crystal; space group; system; theory; remark; result; lab value
SrSeO4; No. 63; -; r2SCAN; -; "ω_max 944 cm-1; zone-center wavenumber ν_LO of the highest longitudinal mode 944 cm-1; mean vibrational frequency 369 cm-1; θ_D (from mean phonon frequency) 707 K; maximum phonon gap width Δω_max 353 cm-1; vibrational zero-point energy 68.6 meV per atom"; -
Cu2(PO4)F; C2/c; neutral P vacancy, P-rich; r2SCAN; -; "formation energy of the unrelaxed defect 15.28 eV; Δμ_tot 1 Bohr magnetons"; -
CdZn5Te6; R3m; -; r2SCAN; -; electron effective mass 0.11 m_0; -
Y8P3NSe3; No. 166; -; r2SCAN; -; "average Bader charge of Y 1.67 e; average Bader charge of P -2.16 e; average Bader charge of N -2.06 e; average Bader charge of Se -1.61 e"; -
Pd-Sn compound PdSn2; No. 225; -1.5% uniaxial deformation along [001]; PET-OMAD-S (machine-learned potential); -; mean atomic volume 22.2 Å³ per atom; unstrained PdSn2 (I41/acd): volume 21.37 Å³/atom (diffraction)
Mg-Cu-Ga compound Mg2Cu4Ga3; No. 64; -; r2SCAN; -; "real part of the dielectric constant at a wavelength of 633 nm -15; dielectric loss factor ε″ at 633 nm wavelength 18"; -
rock-salt YAs; -; -; G0W0@HSE06 with spin-orbit coupling; -; "E_inv (G0W0, negative for inverted bands) 0.89 eV; G0W0 class margin 0.89 eV"; -
BaRhZnIn; R3m; -; r2SCAN; -; "avg. Bader vol. (Ba) 30.7 Å^3; avg. Bader vol. (Rh) 26.6 Å^3; avg. Bader vol. (Zn) 18.2 Å^3; avg. Bader vol. (In) 29.3 Å^3"; -
UGeI6; C2/m; -; r²SCAN+rVV10; -; "electron effective mass m* (in-plane) 12 m_0; electron DOS effective mass 16 m_0; CB effective density of states at 300 K 1.6e+21 cm^-3; energy separation to the next conduction band of the same spin 0.00 eV; hole effective mass 4.1 m_0; in-plane hole effective mass 3.2 m_0"; -
ScSbSe; P4/nmm; -; r2SCAN; -; resistivity–mean free path product along the worst axis 168 ×10⁻¹⁶ Ω m²; -
VGeSb; -; (100) film, about 7 Å thick, orientation given in the ordered crystal's axes, with niobium in place of the outermost vanadium; r2SCAN; doubtful; workfunction 4.29 eV; -
C5H11NO5; No. 9; -; r²SCAN+rVV10; -; "ΔE_hull 112 meV per atom; atomisation energy per atom 4.44 eV per atom; volumetric mass density 1.57 g/cc"; -
potassium yttrium zinc bromide (KYZnBr6); No. 163; -; r²SCAN+rVV10; -; "ΔE_hull 49 meV per atom; atomisation energy per atom 3.46 eV per atom; volumetric mass density 3.80 g/cc"; -
ordered Zr0.5Ti0.5Se2; No. 10; -; r²SCAN+rVV10; -; mean atomic volume 23.9 Å³ per atom; volume 23.13 Å³/atom (diffraction)
thallium gallium titanium oxide (Tl9GaTi3O12); No. 1; -; r2SCAN; -; bulk modulus K 17 GPa; -
SmBiW2O9; Pnma; -; r²SCAN+D4; -; ΔH_f -2.54 eV per atom; -
Mg2AsP7; P1; -; BEEF-vdW; -; "speed of sound (longitudinal, polycrystalline) 6.188 km s⁻¹; shear sound speed (polycrystalline) 3.654 km s⁻¹; θ_D from the mean sound velocity 440.2 K"; -
cubic GeTe(100) deposited on rhombohedral AgScO2(01-12); -; -; r²SCAN+rVV10 with HSE06 band edges; -; "valence-band edge of GeTe above that of AgScO2 2.62 eV; conduction-band edge of GeTe above that of AgScO2 -0.62 eV"; -
Cs12Pb11SnBr24Cl12; No. 12; -; HSEsol; -; mean atomic volume 36.1 Å³ per atom; -
C2/m MgV2O6(001) on P3221 SiO2(10-10), fit 3; -; -; r²SCAN+rVV10; -; smallest cross-interface atomic separation 1.62 Å; -
SrTcMnP2; I-4m2; -; r2SCAN; -; "N_4d(E_F) of Sr in states/(eV·Sr atom) 0.24; N_4d(E_F) of Tc in states/(eV·Tc atom) 0.66; N_3d(E_F) of Mn in states/(eV·Mn atom) 0.38; N_3p(E_F) of P in states/(eV·P atom) 0.15"; -
nitratine (NaNO3); No. 167; -; r2SCAN; -; "ΔE_hull 0.0 meV per atom; atomisation energy per atom 3.88 eV per atom; volumetric mass density 2.32 g/cc"; cohesive energy 1795.4 kJ/mol (enthalpy of atomisation at 298.15 K), density 2.257 g/cm³ (given as specific gravity)
Li3PrBi2; P-3m1; -; r2SCAN; -; "n(Pr 5d) per atom summed over filled states 2.0; n(Bi 6s) per atom summed over filled states 1.7; DOS-weighted average of E − E_F over occupied Bi 6s states -10.92 eV; n(Bi 6p) per atom summed over filled states 4.3; DOS-weighted average of E − E_F over occupied Bi 6p states -2.40 eV"; -
Pd-Au-Zn-Al compound PdAuZnAl; No. 216; -; r2SCAN; -; "nearest-neighbour Au–Zn distance 2.68 Å; nearest-neighbour Pd–Al distance 2.68 Å; nearest-neighbour Pd–Zn distance 2.68 Å"; -